{"formula": "YOsPO", "sg": "P4/nmm, no. 129", "xc": "DFT (r2SCAN)", "Y 4d partial density of states at the Fermi level per eV per Y atom": 0.058, "Os 5d partial density of states at the Fermi level per eV per Os atom": 0.53, "P 3p partial density of states at the Fermi level per eV per P atom": 0.094, "O 2p partial density of states at the Fermi level per eV per O atom": 0.013}
{"formula": "YMn2Ge2", "sg": "I4/mmm, no. 139", "xc": "PET-OMat-S (machine-learned potential)", "ΔHf [eV per atom]": -0.5}
{"formula": "CsCdInTe3", "sg": "C2/c", "expt.": "volume 39.58 Å³/atom (293 K, diffraction)", "xc": "B3LYP", "volume [Å³/atom]": 44}
{"formula": "ordered Mg0.5Zn0.5O", "sg": "I-42d, no. 122", "case": "T = 300 K", "xc": "DFT (r2SCAN)", "percentage ratio of third-order to harmonic forces under classical thermal sampling": 20, "percent of heat-carrying phonon scattering due to four-phonon processes": 5, "coherence contribution to lattice thermal conductivity in percent": 1}
{"formula": "ordered GaTe0.5S0.5", "sg": "C2/m, no. 12", "case": "2D sheet, 1-layer", "xc": "PET-OMAD-S+D3(BJ) (machine-learned potential)", "energy of cleavage [J m-2]": 0.4}
{"formula": "Nb2Mn3Ru", "sg": "P63/mmc", "xc": "r2SCAN + SOC", "magnetocrystalline anisotropy energy per unit volume [MJ/m³]": 0.25, "E_MAE [meV per magnetic atom]": 0.047}
{"formula": "WTe3O12", "sg": "P2, no. 3", "xc": "DFT (r2SCAN)", "remark": "signs depend on the cell's orientation", "piezo constant e14 [C/m2]": -0.02, "piezo constant e16 [C/m2]": -0.33, "piezo constant e21 [C/m2]": -0.01, "piezo constant e22 [C/m2]": -0.03, "piezo constant e23 [C/m2]": 0.00, "piezo constant e25 [C/m2]": -0.01}
{"formula": "KNaCl2", "sg": "R-3m", "xc": "r2SCAN+rVV10", "ΔHf [eV per atom]": -2.2}
{"formula": "ordered Hf0.25Zr0.75Fe2", "sg": "R3m, no. 160", "xc": "DFT (r2SCAN)", "principal EFG component Vzz at the Hf site [×10²¹ V/m²]": 0.39, "EFG asymmetry parameter η at the Hf site": 0.00, "Hf quadrupolar coupling constant CQ (absolute value) [MHz]": 31.6, "highest ν_NQR(Hf) [MHz]": 6.77}
{"formula": "HgPbMn2Te4", "sg": "C2/m, no. 12", "xc": "DFT (r2SCAN)", "average nearest-neighbor distance at the 6-coordinate Mn site [Å]": 2.892}
{"formula": "MgY3Cu8", "sg": "Cm, no. 8", "xc": "r2SCAN+SOC", "near-Fermi-level density of states (DOS, window half-width ≈ 0.4 eV) [states/eV per atom]": 0.559}
{"formula": "InGaZnO4", "case": "Ca migration by the interstitial mechanism, ordered crystalline, charge +2", "xc": "DFT (r2SCAN)", "remark": "this method missed its lab check", "barrier height for migration in the [0 1 0] direction [eV]": 1.50}
{"formula": "ZrFeAl", "sg": "Imma", "xc": "DFT (r2SCAN)", "bulk modulus K [GPa]": 119}
{"formula": "CuAg3Zn4", "sg": "P4/mmm, no. 123", "xc": "DFT (r2SCAN)", "volume-normalized absorption cross section of a small nanosphere in water (400–700 nm) [μm²/μm³]": 22, "volume-normalized absorption cross section of a small nanosphere in water (700–1350 nm) [μm²/μm³]": 0.66}
{"formula": "ZrNb2", "sg": "P4/nmm, no. 129", "xc": "r2SCAN with the coupling to phonons", "γ (r2SCAN, with SOC correction if any) [mJ/(mol K²)]": 27.98}
{"formula": "CoGaRhO4", "sg": "P4122, no. 91", "xc": "r2SCAN+U", "splitting between the top valence band and the next same-spin band [eV]": 0.08}
{"formula": "Mn2WSe4", "sg": "P1, no. 1", "xc": "DFT (r2SCAN)", "remark": "without LO-TO splitting", "highest-frequency Γ mode without LO–TO splitting [1/cm]": 294}
{"formula": "Y12Mn5C15", "sg": "P-62m, no. 189", "xc": "DFT (r2SCAN)", "calculated band gap Eg [eV]": 0.0}
{"formula": "KZn13", "sg": "Fm-3c, no. 226", "xc": "DFT (r2SCAN)", "principal EFG component Vzz at the K site [×10²¹ V/m²]": 0.00}
{"formula": "Hf2Sn3S4Se6", "sg": "P3m1", "case": "+0.75% biaxial strain in the (0001) plane", "xc": "r2SCAN+D3(BJ)", "volume [Å³/atom]": 25}
{"formula": "antiperovskite Sc3InN", "sg": "Pm-3m", "case": "+1.5% uniaxial strain along [001]", "xc": "mBEEF", "optical reflectivity at a wavelength of 589 nm [%]": 46.08, "index of refraction at 589 nm": 3.775, "extinction coefficient κ (λ = 589 nm)": 2.281, "index of refraction at 193 nm": 1.118, "extinction coefficient κ (λ = 193 nm)": 2.047}
{"formula": "CsCl-type TlCl", "case": "geometry: r2SCAN-rVV10", "expt.": "smallest direct gap 3.41 eV (CsCl structure, 4.2 K, X6+ to X6-)", "xc": "hybrid DFT (HSE06)", "calculated direct gap Eg^dir [eV]": 2.73}
{"formula": "Ni7SbAs2", "sg": "I4/mmm, no. 139", "xc": "DFT (r2SCAN)", "unscreened Drude ħω_p [eV]": 4.31, "unscreened plasma energy (minimum over polarisation directions) [eV]": 2.66, "lowest plasmon excitation energy [eV]": 20.11, "localized surface plasmon resonance quality factor −ε1/ε2 at 633 nm": 0.31, "solar absorptance of an opaque sample [%]": 40, "daylight transmittance of a 10 nm film [%]": 33}
{"formula": "ZrRh2Ag", "sg": "P4/mmm, no. 123", "xc": "DFT (r2SCAN)", "principal EFG component Vzz at the Ag site [×10²¹ V/m²]": -5.11, "EFG asymmetry parameter η at the Ag site": 0.00}
{"formula": "SrCuTeF", "sg": "P4/nmm, no. 129", "case": "F interstitial", "xc": "r2SCAN with HSE06 band edges", "charge-state transition level (0/-) referenced to the VBM [eV]": 0.08, "charge-state transition level (0/-) under the CBM [eV]": 2.46}
{"formula": "AuGe3Te4", "sg": "Amm2", "xc": "r2SCAN+rVV10", "L* (CIELAB colour)": 88, "CIELAB a*": 0.00, "CIELAB b*": -2, "chroma in the CIE L*a*b* colour space": 2}
{"formula": "BaNd2CoS5", "sg": "I4/mcm, no. 140", "case": "(101) slab, half a layer of S termination above Nd", "xc": "DFT (r2SCAN)", "remark": "4f moments left out", "local moment on the cobalt atoms nearest the surface [μ_B]": 2.28}
{"formula": "Ti2Rh2Sn", "sg": "P4/mbm, no. 127", "xc": "DFT (r2SCAN)", "electronic density of states at the Fermi level N(EF) [per eV per atom]": 0.23}
{"formula": "KHC2O", "sg": "P1, no. 1", "xc": "r2SCAN+rVV10", "ρ [g/cm³]": 2.19, "E_hull (compound itself excluded from the hull) [meV atom⁻¹]": 47, "E_coh per atom [eV per atom]": 5.15}
{"formula": "Sr3Al2P4", "sg": "Pnnm", "xc": "r2SCAN+rVV10 shifted to the HSE06 gap", "calculated blueshift of the absorption onset from the bandgap [eV]": 0.40, "photon energy at which the direct absorption coefficient reaches 10 μm⁻¹ [eV]": 3.08, "α_direct at λ = 589 nm [per μm]": 1.1, "theoretical maximum power conversion efficiency of a 0.5 μm thick solar cell from direct absorption [%]": 16.7}
{"formula": "ScNbO4", "sg": "Pnc2, no. 30", "case": "Nb antisite on the Sc site", "xc": "DD-RSH-CAM", "remark": "further charges may be stable", "charge-state transition level (2+/+) referenced to the VBM [eV]": 4.14, "charge-state transition level (2+/+) under the CBM [eV]": 1.76}
{"formula": "BaAu2Bi4", "sg": "P42/mnm, no. 136", "xc": "r2SCAN+rVV10", "remark": "metallic, and in good metals electrons carry most of the heat", "B/G ratio": 4.06, "longitudinal acoustic velocity [km/s]": 2.66, "transverse sound velocity [km/s]": 1.15, "average acoustic velocity [km/s]": 1.30, "Debye temp. [K]": 125, "minimal lattice thermal conductivity (k_min) [W/(m K)]": 0.29}